Simulation summary

compound & space group & method & result & experimental value \\
\hline
R-Nb2O5 & C2/m & r²SCAN+rVV10 & G 55 GPa; Young's modulus E 149 GPa & Nb2O5 (P2/m): shear modulus = 58.5 GPa (polycrystal, 295 K, sonic resonance); Nb2O5 (phase not stated): Young's modulus = 180 GPa (298 K) \\
Y4GeAsTe2 & P2/m & r²SCAN+rVV10 & G 46.8 GPa; Young's modulus E 115 GPa; Poisson ratio 0.23; density ρ 5.83 g/cm^3; bulk modulus −V(∂P/∂V) 71.2 GPa; universal anisotropy factor AU 0.76 & - \\
Cu2GaBSe4 & I-4 & DFT (r2SCAN) & G 40 GPa; Young's modulus E 104 GPa & - \\
MnNi6Sb & P-6m2 & DFT (r2SCAN) & G 70.4 GPa; Young's modulus E 187 GPa; Poisson ratio 0.33; density ρ 9.18 g/cm^3; bulk modulus −V(∂P/∂V) 178 GPa; universal anisotropy factor AU 0.11 & - \\
Ca4AuGa3 & Pmm2 & DFT (r2SCAN) & G 23.0 GPa; Young's modulus E 58.2 GPa; Poisson ratio 0.27; density ρ 4.55 g/cm^3; bulk modulus −V(∂P/∂V) 40.1 GPa; universal anisotropy factor AU 1.2 & - \\
V3WFe2 & Cmmm & DFT (r2SCAN) & G 94.8 GPa; Young's modulus E 238 GPa; Poisson ratio 0.25; density ρ 9.35 g/cm^3; bulk modulus −V(∂P/∂V) 161 GPa; universal anisotropy factor AU 0.07 & - \\
La6Ir2Te3Se & C2/m & r²SCAN+rVV10 & G 28.4 GPa; Young's modulus E 74.2 GPa; Poisson ratio 0.31; density ρ 7.57 g/cm^3; bulk modulus −V(∂P/∂V) 63.5 GPa; universal anisotropy factor AU 0.30 & - \\
MgVSiO4 & Imma & DFT (r2SCAN) & G 116 GPa; Young's modulus E 292 GPa & - \\
ScRhIrGa & Pmmm & DFT (r2SCAN) & G 77.6 GPa; Young's modulus E 205 GPa; Poisson ratio 0.32; density ρ 11.4 g/cm^3; bulk modulus −V(∂P/∂V) 193 GPa; universal anisotropy factor AU 0.67 & - \\
CoPtAl2 & Fm-3m & DFT (r2SCAN) & G 90.2 GPa; Young's modulus E 232 GPa; Poisson ratio 0.29; density ρ 9.70 g/cm^3; bulk modulus −V(∂P/∂V) 183 GPa; universal anisotropy factor AU 0.72 & - \\
Mg8B12O25Te & P-43m & DFT (r2SCAN) & G 79 GPa; Young's modulus E 207 GPa & - \\
stannite-type Cu2CdGeTe4 & - & r²SCAN+rVV10 & G 23 GPa; Young's modulus E 59 GPa & - \\
Sr19In8N7 & Fm-3m & r²SCAN+rVV10 & G 26.8 GPa; Young's modulus E 66.3 GPa; Poisson ratio 0.23; density ρ 4.73 g/cm^3; bulk modulus −V(∂P/∂V) 41.7 GPa; universal anisotropy factor AU 0.00 & - \\
K2ThSnTe4 & P2/m & r²SCAN+rVV10 & G 17.2 GPa; Young's modulus E 43.2 GPa; Poisson ratio 0.26; density ρ 5.27 g/cm^3; bulk modulus −V(∂P/∂V) 29.0 GPa; universal anisotropy factor AU 1.3 & - \\
Tm2GeI2 & R-3m & r²SCAN+rVV10 & G 19 GPa; Young's modulus E 46 GPa & - \\
Sr3Ni2O6 & R-3c & r²SCAN+U & G 72 GPa; Young's modulus E 183 GPa & - \\
AgSbTe2 & R-3m & DFT (r2SCAN) & G 19 GPa; Young's modulus E 52 GPa & - \\
La6BiAs2S3 & C2/m & r²SCAN+rVV10 & G 41.7 GPa; Young's modulus E 105 GPa; Poisson ratio 0.26; density ρ 6.27 g/cm^3; bulk modulus −V(∂P/∂V) 73.6 GPa; universal anisotropy factor AU 1.4 & - \\
CrTa3S6 & P6322 & DFT (r2SCAN) & G 74.0 GPa; Young's modulus E 175 GPa; Poisson ratio 0.18; density ρ 7.44 g/cm^3; bulk modulus −V(∂P/∂V) 88.5 GPa; universal anisotropy factor AU 0.22 & - \\
Be35MoO36 & P3m1 & DFT (r2SCAN) & G 146 GPa; Young's modulus E 360 GPa & - \\
BaAu2GaSi & P4/nmm & DFT (r2SCAN) & G 33.6 GPa; Young's modulus E 88.3 GPa; Poisson ratio 0.31; density ρ 9.53 g/cm^3; bulk modulus −V(∂P/∂V) 79.3 GPa; universal anisotropy factor AU 0.53 & - \\
MgCd3Sb8Si2Br16 & P3m1 & r²SCAN+rVV10 & G 8 GPa; Young's modulus E 21 GPa & - \\
Ti8Sn2C3N3 & P-3m1 & DFT (r2SCAN) & G 134 GPa; Young's modulus E 328 GPa; Poisson ratio 0.22; density ρ 5.98 g/cm^3; bulk modulus −V(∂P/∂V) 197 GPa; universal anisotropy factor AU 0.01 & - \\
Pt3Ga7 & Im-3m & DFT (r2SCAN) & G 55.4 GPa; Young's modulus E 145 GPa; Poisson ratio 0.31; density ρ 10.5 g/cm^3; bulk modulus −V(∂P/∂V) 129 GPa; universal anisotropy factor AU 0.12 & - \\
Ca2Ga6Al & P-3m1 & DFT (r2SCAN) & G 33.1 GPa; Young's modulus E 84.1 GPa; Poisson ratio 0.27; density ρ 4.97 g/cm^3; bulk modulus −V(∂P/∂V) 61.2 GPa; universal anisotropy factor AU 0.36 & - \\
Ti2BiSb3 & Fmm2 & DFT (r2SCAN) & G 49.4 GPa; Young's modulus E 125 GPa; Poisson ratio 0.27; density ρ 8.31 g/cm^3; bulk modulus −V(∂P/∂V) 89.9 GPa; universal anisotropy factor AU 0.42 & - \\
CuGaCrO4 & C2/c & r²SCAN+U & G 79 GPa; Young's modulus E 208 GPa & - \\
Sr3CaF8 & I4/mmm & DFT (r2SCAN) & G 36.7 GPa; Young's modulus E 95.2 GPa; Poisson ratio 0.30; density ρ 4.07 g/cm^3; bulk modulus −V(∂P/∂V) 77.6 GPa; universal anisotropy factor AU 0.10 & - \\
LaGeSe3 & P21/c & r²SCAN+rVV10 & G 30 GPa; Young's modulus E 75 GPa & - \\
ordered Mn3Ge0.5Si0.5 & C2/m & DFT (r2SCAN) & G 60 GPa; Young's modulus E 137 GPa & - \\
Ba2Sr4Sb3F2 & I4/mmm & r²SCAN+rVV10 & G 23.1 GPa; Young's modulus E 58.0 GPa; Poisson ratio 0.26; density ρ 4.89 g/cm^3; bulk modulus −V(∂P/∂V) 39.7 GPa; universal anisotropy factor AU 0.26 & - \\
ordered GeTe0.5Se0.5 & R-3m & DFT (r2SCAN) & G 46.7 GPa; Young's modulus E 110 GPa; Poisson ratio 0.18; density ρ 5.99 g/cm^3; bulk modulus −V(∂P/∂V) 56.6 GPa; universal anisotropy factor AU 1.0 & GeTe0.5Se0.5 (alloy, R3m): bulk modulus = 43 GPa (synchrotron powder XRD in a diamond anvil cell) \\